Calculated properties

As measured, unstrained CuInSe2 (I-42d) has a band gap of 1.0 eV. At the hybrid DFT (HSE06) level, chalcopyrite copper indium diselenide [I-42d] ((110) plane strained biaxially by +2.4%, remaining dimensions unchanged) shows a theoretical lowest direct bandgap of 0.718 eV, an energy relative to the unstrained structure of 11.49 meV/atom and a half-trace of the in-plane stress tensor (compression negative) of 2.978 GPa.

At the B3LYP level, YCuP₂Se₆ [P-31c] shows a theoretical lowest direct bandgap of 2.360 eV.

At the hybrid DFT (HSE06) level, CsAsF₄ (cesium tetrafluoroarsenate(III)) [C2] shows a theoretical lowest direct bandgap of 6.287 eV.

According to evGW0@r2SCAN, Al₂PAs [R3m] (biaxially strained by -0.8% in the (10-10) plane) has a theoretical lowest direct bandgap of 3.110 eV.

According to MN12-L, C40 molybdenum disilicide has a theoretical lowest direct bandgap of 0.767 eV.

At the LDA+SOC level, RbNaAsH [P3m1] (with the lattice vectors of CsNaAsH) shows a theoretical lowest direct bandgap of 0.423 eV.

At the DFT (LDA) level, PF₅ (phosphorus(V) fluoride) [P6₃/mmc] (at 0.5 gigapascals) shows a theoretical lowest direct bandgap of 7.257 eV.

At the TASK level, Sc₂AlN₃ [P-3m1] shows a theoretical lowest direct bandgap of 2.694 eV.

Experiment gives BiSbSe2Te (alloy, R-3m) a band gap of 0.26 eV (5 K, onset of infrared transmittance). At the HISS+SOC level, BiSbSe2Te [P21/m] shows a theoretical lowest direct bandgap of 0.591 eV.

At the SCAN level, Mg₄ZnO₅ [I4/m] ((100) plane strained biaxially by +1.5%, remaining dimensions unchanged) shows a theoretical lowest direct bandgap of 4.417 eV.

According to DFT (LDA), HfZrO₄ (HZO) [P-4m2] (at 2.5 gigapascals) has a theoretical lowest direct bandgap of 4.347 eV.

When Bi2Te3 (R-3m) at ambient pressure is measured, the smallest direct gap is 0.18 eV. At the DFT (LDA) level, rhombohedral Bi2Te3 [R-3m] (at 6 GPa) (remark: doubtful: the gap is so narrow that the bands may be crossed or inverted) shows a theoretical lowest direct bandgap of 0.144 eV.

At the hybrid DFT (HSE06) level, K₂Li₄BiSb [Pmm2] (uniaxial ε_[001] = -2.25%, ε⊥ = 0) shows a theoretical lowest direct bandgap of 1.184 eV, an energy relative to the unstrained structure of 0.972 meV/atom and a uniaxial normal stress (compression negative) of -0.496 GPa.

At the r2SCAN0 level, MgCd₂Be₂Te₅ [I-4m2] ([001], [110] shear strain component = +2.25%) shows a theoretical lowest direct bandgap of 3.384 eV.

According to r2SCAN+D3(BJ)-ATM+SOC, the (001) surface of KGaH2 [Cmcm] (4.5 Å film) has a theoretical lowest direct bandgap of 1.866 eV.

As measured, Ba2CaWO6 (I4/m) has an optical gap of 3.6 eV (at room temperature, from the onset of optical absorption). According to r2SCAN+rVV10, cubic barium calcium tungstate has a theoretical lowest direct bandgap of 3.315 eV.

At the GW (G₀W₀@r2SCAN) level, Ga5Al3Te3Se5 [P3m1] (at 1 GPa) shows a theoretical lowest direct bandgap of 1.729 eV.

According to hybrid DFT (HSE06), ReSTe [F-43m] (uniaxially strained by -3% along [110]) has a theoretical lowest direct bandgap of 0.849 eV.

At the DD-RSH-CAM level, ScGa₄AlN₆ [P3m1] shows a theoretical lowest direct bandgap of 3.777 eV.

According to LDA+U, LaCuO2 [P63/mmc] has a theoretical lowest direct bandgap of 3.171 eV.

At the PBEsol+D3(BJ) level, PCl₃ (phosphorus trichloride) [P6₃] shows a theoretical lowest direct bandgap of 3.491 eV.

According to hybrid DFT (HSE06), LuAuOS [Cmme] (on the lattice of LaAuOS) has a theoretical lowest direct bandgap of 1.176 eV.

According to hybrid DFT (HSE06), RbCN [R3m] (with the lattice vectors of KCN) has a theoretical lowest direct bandgap of 7.339 eV and a hole effective mass (harmonic mean over directions) of 2.196 m₀.

According to rev-vdW-DF2, the (111) surface of PdTl2Cl6 [Fm-3m] (11.2 Å film) has a theoretical lowest direct bandgap of 1.419 eV.

In the lab, unstrained Mg2Si (antifluorite, Fm-3m) shows a smallest direct gap of 2.27 eV (E0 transition at k = 0, tentative assignment, electroreflectance). At the DFT-PBEsol level, antifluorite magnesium silicide (uniaxially strained by +1% along [111]) (remark: doubtful: the gap is so narrow that the bands may be crossed or inverted) shows a theoretical lowest direct bandgap of 1.811 eV.

At the MVS level, Zr₃SnO₈ [P-43m] shows a theoretical lowest direct bandgap of 4.773 eV.

According to HISS+SOC, CaMgBiI [R-3m] has a theoretical lowest direct bandgap of 1.854 eV.

According to evGW@r2SCAN, InAl₃P₂As₂ [Pmm2] has a theoretical lowest direct bandgap of 2.160 eV.

At the OFR2 level, 2H-barium nickelate [P6₃/mmc] (uniaxially strained by -3% along [0001]) shows a theoretical lowest direct bandgap of 1.358 eV.

At the DFT (LDA) level, In₄GaP₄As [I-4m2] (at 0.5 gigapascals) shows a theoretical lowest direct bandgap of 0.295 eV.

At the hybrid DFT (HSE06) level, Lu₃CuO₆ [P-1] (uniaxially strained by +1.5% along [010]) shows a theoretical lowest direct bandgap of 2.169 eV.

At the DD-PBE0 level, GeSiO4 [Cmmm] shows a theoretical lowest direct bandgap of 6.102 eV.